Calculated properties

Compound & Symmetry & System & observed & Method & Remark & Result \\
\hline
Li2In2SiSe6 & Cc & - & - & r2SCAN+rVV10 & - & electric field gradient V$_{zz}$ at Si -0.35 ×10²¹ V/m²; quadrupole asymmetry parameter for silicon 0.79 \\
BaAuSeF & Cmme & - & - & DFT (r2SCAN) & - & m$_{h}$* (∥ a) 0.29 m0; b-axis hole mass m$_{h}$,b 0.32 m0 \\
La$_{6}$Ge$_{2}$AsTe$_{3}$ & C2/m & - & - & r2SCAN+rVV10 & - & unscreened plasma frequency 2.60 eV; rms Fermi velocity ⟨v_F²⟩^(1/2) 5.91 ×10⁵ m/s; electrical resistivity times electron MFP 43.6 ×10⁻¹⁶ Ω m²; minimum unscreened plasma frequency 2.40 eV; largest principal plasma frequency 2.75 eV; best-axis ρλ 38.8 ×10⁻¹⁶ Ω m² \\
RuPt$_{6}$Zn & P4/mmm & - & - & DFT (r2SCAN) & - & reflectivity for light of wavelength 450 nm 67 %; reflectivity for light of wavelength 550 nm 70 %; reflectivity for light of wavelength 633 nm 70 %; reflectivity for light of wavelength 650 nm 70 % \\
Ca$_{2}$RuAl$_{3}$ & P6$_{3}$/mmc & - & - & DFT (r2SCAN) & - & average QTAIM atomic volume of Ca 13.9 Å^3; average QTAIM atomic volume of Ru 34.5 Å^3; average QTAIM atomic volume of Al 18.8 Å^3 \\
La$_{2}$BC & C2/m & - & - & r2SCAN+rVV10 & - & elastic modulus c$_{46}$ 3.3 GPa \\
Ca$_{2}$MgIn$_{8}$ & P4/mmm & - & - & DFT (r2SCAN) & - & interband ε$_{2}$ at 0.5 eV 128; interband ε$_{2}$ at 0.75 eV 72; interband ε$_{2}$ at 1 eV 58; interband ε$_{2}$ at 1.25 eV 40; interband ε$_{2}$ at 1.5 eV 28; interband ε$_{2}$ at 2 eV 15 \\
sodium monophosphide & P2$_{1}$2$_{1}$2$_{1}$ & Si$_{P}$ defect, on the 4a site, fractional coordinates 0.15, 0.18, 0.12 & - & r2SCAN with HSE06 band edges & - & full width at half maximum of the emission band at 300 K for electron capture at charge 0 0.26 eV \\
RbCON$_{4}$H & P-1 & - & - & DFT (r2SCAN) & - & Pugh ratio (K/G) 2.39; P-wave velocity V$_{P}$ 3.37 km/s; transverse elastic wave velocity v$_{t}$ 1.75 km/s; Debye sound velocity v$_{D}$ 1.96 km/s; θ$_{D}$ 242 K; lower limit of lattice thermal conductivity 0.66 W/(m·K) \\
BaTm$_{2}$S$_{4}$(101) surface & Pnma & terminated by S over S, Tm, S and S, from the bulk band edges & - & hybrid DFT (HSE06) & 4f levels left out & surface electron affinity χ 4.17 eV \\
EuI3O9 & P21/c & - & - & DFT (r2SCAN) & - & magnetic moment 0.46 μB per atom \\
AuSnSb & P3m1 & - & - & PBEsol+D3(BJ) & doubtful: it includes the strain energy of another functional's geometry & formation enthalpy -0.09 eV/atom \\
β-GaSe & P63/mmc & +1% uniaxial strain along [0001] & unstrained GaSe (P63/mmc): volume 24.13 Å³/atom (diffraction) & rev-vdW-DF2 & - & mean atomic volume 25.2 A^3/atom \\
orthorhombic La$_{2}$TiO$_{5}$ & - & n-type conduction & - & r2SCAN + spin-orbit coupling & - & S at carrier concentration 1e+18 cm⁻³ and T = 600 K -728 μV/K; S at carrier concentration 1e+19 cm⁻³ and T = 600 K -530 μV/K; S at carrier concentration 1e+20 cm⁻³ and T = 600 K -332 μV/K; S at carrier concentration 1e+21 cm⁻³ and T = 600 K -139 μV/K \\
Li$_{2}$Ni$_{3}$SbO$_{8}$ & R-3 & - & - & r2SCAN+U & - & mean atomic volume 10.2 A^3/atom \\
C6H12ClCuNO5 & Cc & - & - & r2SCAN+rVV10 & - & computed bandgap 1.64 eV \\
LaCeCu$_{2}$O$_{2}$Se$_{2}$ & P4mm & - & - & DFT (r2SCAN) & - & site-resolved magnetic moment (Ce) 0.92 μ_B \\
La$_{2}$AgP$_{2}$O & C2/m & 600 K & - & DFT (r2SCAN) & - & cutoff frequency for 50% of the phonon heat transport in 100 nm grains 53 cm⁻¹; cutoff frequency for 90% of the phonon heat transport in 100 nm grains 162 cm⁻¹ \\
Pm-3m TiRu(110) on C2/c Bi2Se3O10(100) & - & - & - & r2SCAN+rVV10 & - & minimum interfacial distance 1.84 Å; interface dipole Δ -1.38 eV \\
Ac$_{3}$Ta$_{2}$N$_{5}$S$_{2}$ & I4/mmm & - & - & DFT (r2SCAN) & - & electron occupation of the 6d subshell per actinium atom 1.3; centre of gravity of the occupied Ac 6d states with respect to the top of the valence band -3.12 eV; electron occupation of the 5f subshell per actinium atom 0.4; centre of gravity of the occupied Ac 5f states with respect to the top of the valence band -2.53 eV; electron occupation of the 5d subshell per tantalum atom 2.6; centre of gravity of the occupied Ta 5d states with respect to the top of the valence band -3.93 eV \\
YVSbO$_{6}$ & Cc & antimony-121 Mössbauer spectra & - & DFT (r2SCAN) & - & Sb isomer shift relative to InSb 7.81 mm/s; quadrupole coupling eQV_zz at the Sb site 3.04 mm/s; electric field gradient V$_{zz}$ at Sb -6.93 ×10²¹ V/m²; quadrupole asymmetry parameter for antimony 0.64 \\
BiNb$_{3}$Te$_{3}$ & P6$_{3}$/m & - & - & r2SCAN+rVV10 & metallic, and in good metals electrons carry most of the heat & Pugh ratio (K/G) 1.92; P-wave velocity V$_{P}$ 3.82 km/s; transverse elastic wave velocity v$_{t}$ 2.12 km/s; Debye sound velocity v$_{D}$ 2.36 km/s; θ$_{D}$ 236 K; lower limit of lattice thermal conductivity 0.51 W/(m·K) \\
AgBeCl$_{3}$ & P2$_{1}$/c & - & - & r2SCAN+rVV10 shifted to the HSE06 gap & - & direct absorption onset at α = 1 μm⁻¹ 5.32 eV; computed E$_{onset}$ − E$_{g}$ 0.60 eV; direct absorption onset at α = 10 μm⁻¹ 6.09 eV; α$_{direct}$ at λ = 589 nm 0.00 per μm; ideal solar conversion efficiency of a 0.5 micron thick PV cell without phonon-assisted absorption 0.0 % \\
Sr$_{2}$NiPt$_{4}$Ga$_{3}$ & P-4m2 & - & - & DFT (r2SCAN) & - & mean atomic volume 19.0 A^3/atom \\